DFT results

SrNiIrSi₂ (I4̄m2) by r²SCAN -> energy above hull (E_hull) 42 meV/atom, cohesive energy of the solid 5.31 eV per atom, density of states at the Fermi energy 0.48 per eV per atom, bare Sommerfeld coefficient 5.65 mJ/(mol K²), calculated density 7.56 g/cm3, formation enthalpy with spin-orbit coupling -0.724 eV per atom
ZrTa₂Nb₃ (P4/mmm) by r²SCAN -> energy above hull (E_hull) 58 meV/atom, cohesive energy of the solid 6.76 eV per atom, density of states at the Fermi energy 1.54 per eV per atom, bare Sommerfeld coefficient 21.84 mJ/(mol K²), calculated density 10.76 g/cm3, formation enthalpy with spin-orbit coupling 0.051 eV per atom
Ca2MgPtO6 (C2/m) by r²SCAN -> energy above hull (E_hull) 73 meV/atom, cohesive energy of the solid 4.95 eV per atom, density of states at the Fermi energy 0.33 per eV per atom, bare Sommerfeld coefficient 7.8 mJ/(mol K²), calculated density 5.67 g/cm3, formation enthalpy with spin-orbit coupling -2.110 eV per atom
Hf₂TiRh (P4/mmm) by r²SCAN -> energy above hull (E_hull) 45 meV/atom, cohesive energy of the solid 6.16 eV per atom, density of states at the Fermi energy 0.47 per eV per atom, bare Sommerfeld coefficient 4.44 mJ/(mol K²), calculated density 11.52 g/cm3, formation enthalpy with spin-orbit coupling -0.460 eV per atom
LaRhPtAs2 (P4/nmm) by r²SCAN -> energy above hull (E_hull) 58 meV/atom, cohesive energy of the solid 5.20 eV per atom, density of states at the Fermi energy 0.30 per eV per atom, bare Sommerfeld coefficient 3.55 mJ/(mol K²), calculated density 10.12 g/cm3, formation enthalpy with spin-orbit coupling -1.035 eV per atom
SmCr₂B₆ (Immm) by r²SCAN -> energy above hull (E_hull) 13 meV/atom, density of states at the Fermi energy 0.33 per eV per atom, bare Sommerfeld coefficient 6.93 mJ/(mol K²), calculated density 6.28 g/cm3, net moment of the non-4f electrons 0.00 μB per formula unit
BaCa₂MgPt (P4/mmm) by r²SCAN -> energy above hull (E_hull) 81 meV/atom, cohesive energy of the solid 3.18 eV per atom, density of states at the Fermi energy 0.48 per eV per atom, bare Sommerfeld coefficient 5.65 mJ/(mol K²), calculated density 4.26 g/cm3, formation enthalpy with spin-orbit coupling -0.439 eV per atom
VPd₆Cd (P4/mmm) by r²SCAN -> energy above hull (E_hull) 0.0 meV/atom, cohesive energy of the solid 4.11 eV per atom, density of states at the Fermi energy 0.62 per eV per atom, bare Sommerfeld coefficient 11.60 mJ/(mol K²), calculated density 10.99 g/cm3
Hf₂Ni₂Cu (P4/mbm) by r²SCAN -> energy above hull (E_hull) 69 meV/atom, cohesive energy of the solid 5.54 eV per atom, density of states at the Fermi energy 0.63 per eV per atom, bare Sommerfeld coefficient 7.40 mJ/(mol K²), calculated density 11.72 g/cm3, formation enthalpy with spin-orbit coupling -0.363 eV per atom
Sr₅Sb₃ (P6₃/mcm) by r2SCAN+rVV10 -> energy above hull (E_hull) 0.0 meV/atom, cohesive energy of the solid 3.49 eV per atom, density of states at the Fermi energy 0.04 per eV per atom, bare Sommerfeld coefficient 0.72 mJ/(mol K²), calculated density 4.60 g/cm3, formation enthalpy with spin-orbit coupling -1.224 eV per atom
ScZrPd (Cmcm) by r²SCAN -> energy above hull (E_hull) 73 meV/atom, cohesive energy of the solid 5.14 eV per atom, density of states at the Fermi energy 0.74 per eV per atom, bare Sommerfeld coefficient 5.22 mJ/(mol K²), calculated density 6.90 g/cm3
Ca₃Pd₂Al₉ (Immm) by r²SCAN -> energy above hull (E_hull) 66 meV/atom, cohesive energy of the solid 3.84 eV per atom, density of states at the Fermi energy 0.32 per eV per atom, bare Sommerfeld coefficient 10.6 mJ/(mol K²), calculated density 3.54 g/cm3
Hf2ZrPd4Si4 (Immm) by r²SCAN -> energy above hull (E_hull) 11 meV/atom, cohesive energy of the solid 5.76 eV per atom, density of states at the Fermi energy 0.16 per eV per atom, bare Sommerfeld coefficient 4.1 mJ/(mol K²), calculated density 9.34 g/cm3, formation enthalpy with spin-orbit coupling -0.899 eV per atom
NiCu₅Al₂ (Pbam) by r²SCAN -> energy above hull (E_hull) 37 meV/atom, cohesive energy of the solid 4.15 eV per atom, density of states at the Fermi energy 0.37 per eV per atom, bare Sommerfeld coefficient 6.96 mJ/(mol K²), calculated density 7.53 g/cm3
Li₃Mn₂HfSe₆ (C2/m) by r²SCAN -> energy above hull (E_hull) 19 meV/atom, cohesive energy of the solid 3.97 eV per atom, density of states at the Fermi energy 0.34 per eV per atom, bare Sommerfeld coefficient 9.6 mJ/(mol K²), calculated density 5.44 g/cm3, formation enthalpy with spin-orbit coupling -1.242 eV per atom
Pt₅Ga (Cmmm) by r²SCAN -> energy above hull (E_hull) 21 meV/atom, cohesive energy of the solid 5.51 eV per atom, density of states at the Fermi energy 0.88 per eV per atom, bare Sommerfeld coefficient 12.42 mJ/(mol K²), calculated density 19.21 g/cm3, formation enthalpy with spin-orbit coupling -0.275 eV per atom
TaRhP (Pnma) by r²SCAN -> energy above hull (E_hull) 32 meV/atom, cohesive energy of the solid 6.45 eV per atom, density of states at the Fermi energy 0.56 per eV per atom, bare Sommerfeld coefficient 3.96 mJ/(mol K²), calculated density 12.39 g/cm3, formation enthalpy with spin-orbit coupling -0.852 eV per atom
YMn4Ga8 (I4/mmm) by r²SCAN -> energy above hull (E_hull) 48 meV/atom, cohesive energy of the solid 3.35 eV per atom, density of states at the Fermi energy 0.44 per eV per atom, bare Sommerfeld coefficient 13.5 mJ/(mol K²), calculated density 6.95 g/cm3
TaFeRh2 (P4/mmm) by r²SCAN -> energy above hull (E_hull) 16 meV/atom, cohesive energy of the solid 6.33 eV per atom, density of states at the Fermi energy 0.41 per eV per atom, bare Sommerfeld coefficient 3.84 mJ/(mol K²), calculated density 12.93 g/cm3, formation enthalpy with spin-orbit coupling -0.461 eV per atom
MgPt (Pm3̄m) by r²SCAN -> energy above hull (E_hull) 31 meV/atom, cohesive energy of the solid 4.58 eV per atom, density of states at the Fermi energy 0.45 per eV per atom, bare Sommerfeld coefficient 2.14 mJ/(mol K²), calculated density 11.81 g/cm3, formation enthalpy with spin-orbit coupling -0.840 eV per atom; vs measured: MgPt (P213): formation enthalpy -157 kJ/mol (at 298 K, by solution calorimetry)
CrRh₃S₄ (P4̄3m) by r²SCAN -> energy above hull (E_hull) 205 meV/atom, cohesive energy of the solid 4.44 eV per atom, density of states at the Fermi energy 0.58 per eV per atom, bare Sommerfeld coefficient 10.96 mJ/(mol K²), calculated density 5.05 g/cm3
Co₂Ni₅Pd₅ (C2/m) by r²SCAN -> energy above hull (E_hull) 56 meV/atom, cohesive energy of the solid 4.40 eV per atom, density of states at the Fermi energy 0.92 per eV per atom, bare Sommerfeld coefficient 25.9 mJ/(mol K²), calculated density 10.38 g/cm3
LaFeAl5 (P4/mmm) by r²SCAN -> energy above hull (E_hull) 139 meV/atom, cohesive energy of the solid 4.05 eV per atom, density of states at the Fermi energy 0.26 per eV per atom, bare Sommerfeld coefficient 4.34 mJ/(mol K²), calculated density 4.11 g/cm3
Ni3Pt2Si2 (C2/m) by r²SCAN -> energy above hull (E_hull) 57 meV/atom, cohesive energy of the solid 5.47 eV per atom, density of states at the Fermi energy 0.43 per eV per atom, bare Sommerfeld coefficient 7.14 mJ/(mol K²), calculated density 11.97 g/cm3, formation enthalpy with spin-orbit coupling -0.508 eV per atom
ZrCuAl (P6̄2m) by r²SCAN -> energy above hull (E_hull) 0.0 meV/atom, cohesive energy of the solid 4.87 eV per atom, density of states at the Fermi energy 0.36 per eV per atom, bare Sommerfeld coefficient 2.55 mJ/(mol K²), calculated density 6.10 g/cm3
Ba₅Pt₂Sn (I4/mcm) by r²SCAN -> energy above hull (E_hull) 23 meV/atom, cohesive energy of the solid 3.86 eV per atom, density of states at the Fermi energy 0.78 per eV per atom, bare Sommerfeld coefficient 14.72 mJ/(mol K²), calculated density 6.71 g/cm3, formation enthalpy with spin-orbit coupling -0.732 eV per atom
Y₃Mg₃RhPdCu (P6̄) by r²SCAN -> energy above hull (E_hull) 0.0 meV/atom, cohesive energy of the solid 3.96 eV per atom, density of states at the Fermi energy 0.75 per eV per atom, bare Sommerfeld coefficient 15.93 mJ/(mol K²), calculated density 5.35 g/cm3
PaCuSi (P6₃/mmc) by r²SCAN -> energy above hull (E_hull) 0.0 meV/atom, cohesive energy of the solid 5.45 eV per atom, density of states at the Fermi energy 0.42 per eV per atom, bare Sommerfeld coefficient 2.97 mJ/(mol K²), calculated density 9.79 g/cm3, formation enthalpy with spin-orbit coupling -0.507 eV per atom
La₃Ni₂Ga₇ (R3̄m) by r²SCAN -> energy above hull (E_hull) 113 meV/atom, cohesive energy of the solid 4.02 eV per atom, density of states at the Fermi energy 0.45 per eV per atom, bare Sommerfeld coefficient 12.8 mJ/(mol K²), calculated density 7.43 g/cm3
Y₃Sc₃RuBi₂ (P6̄2m) by r2SCAN+rVV10 -> energy above hull (E_hull) 0.0 meV/atom, cohesive energy of the solid 4.87 eV per atom, density of states at the Fermi energy 0.78 per eV per atom, bare Sommerfeld coefficient 16.56 mJ/(mol K²), calculated density 6.70 g/cm3, formation enthalpy with spin-orbit coupling -0.694 eV per atom
Cr₃GaC (Cmcm) by r²SCAN -> energy above hull (E_hull) 50 meV/atom, cohesive energy of the solid 4.22 eV per atom, density of states at the Fermi energy 0.57 per eV per atom, bare Sommerfeld coefficient 6.70 mJ/(mol K²), calculated density 6.66 g/cm3
Ca₃PdAg (P2₁/c) by r²SCAN -> energy above hull (E_hull) 36 meV/atom, cohesive energy of the solid 3.06 eV per atom, density of states at the Fermi energy 0.54 per eV per atom, bare Sommerfeld coefficient 6.40 mJ/(mol K²), calculated density 3.95 g/cm3